As measured, unstrained ZnSe (zincblende, F-43m) has a highest zone-centre phonon of 207 cm⁻¹ (Raman scattering). r2SCAN gives ZnSe in P3m1, trigonal ((0001) plane strained biaxially by +3%) (remark: without LO-TO splitting) a maximum zone-center phonon frequency (no LO-TO splitting) of 239 1/cm. MACE-MPA-0 (machine-learned potential) gives Sr2IrZnC in P4/mmm (remark: without LO-TO splitting) a maximum zone-center phonon frequency (no LO-TO splitting) of 612 1/cm.